Formula & Space group & Case & Method & Remark & Result & experiment \\
\hline
Mn$_3$FeTe$_4$ & I$\bar{4}$2m, no. 121 & - & r2SCAN+rVV10 & - & density ρ 5.05 g/cm3; E$_{hull}$ (compound itself excluded from the hull) 70 meV per atom; cohesive energy 3.54 eV per atom & - \\
NaCl-type yttrium bismuthide & - & - & linear response in PBEsol & - & λ$_e$-ph 0.12 & - \\
YAs$_2$P$_3$ & P2$_1$/m, no. 11 & - & r2SCAN meta-GGA & - & density ρ 4.23 g/cm3; cohesive energy 3.94 eV per atom & - \\
antimony monoiodide & P6$_3$/mmc, no. 194 & - & DFT (PBEsol) & - & density of states within about 0.2 eV of the Fermi energy 0.543 states/eV per atom & - \\
Mn$_{10}$Fe$_{10}$B$_{19}$ & P1, no. 1 & - & r2SCAN meta-GGA & - & formation energy per atom -0.35 eV per atom & - \\
Th$_2$SnS$_5$ & Pbam, no. 55 & - & r2SCAN+rVV10 & - & density ρ 6.70 g/cm3; E$_{hull}$ (compound itself excluded from the hull) 150 meV per atom; cohesive energy 5.67 eV per atom; total density of states (TDOS) at E$_F$ 0.24 per eV per atom & - \\
delta-Pd$_2$Al$_3$ & P$\bar{3}$m1, no. 164 & - & PET-OMat-S (machine-learned potential) & - & volume per atom 16.3 Å³/atom & - \\
cubic Laves phase LaMg$_2$ & - & - & DFT (PBE) & - & formation energy per atom -0.13 eV per atom & - \\
potassium & Im$\bar{3}$m, no. 229 & - & DFT-LDA & - & density of states within about 0.2 eV of the Fermi energy 0.714 states/eV per atom; average band velocity magnitude at E$_F$ 8.229 10⁵ m/s & - \\
WMoTe4 & Pm & sheet, 2 layers & LDA (VWN) & doubtful: it includes the strain energy of another functional's geometry & cleaving energy 0.21 J/m^2 & - \\
3C-silicon carbide & - & - & MACE-MPA-0 (machine-learned potential) & - & volume per atom 10.6 Å³/atom & volume 10.35 Å³/atom (diffraction) \\
cubic strontium fluoride & - & at 5 GPa & SCAN & - & CBM effective mass 0.52 m₀ & - \\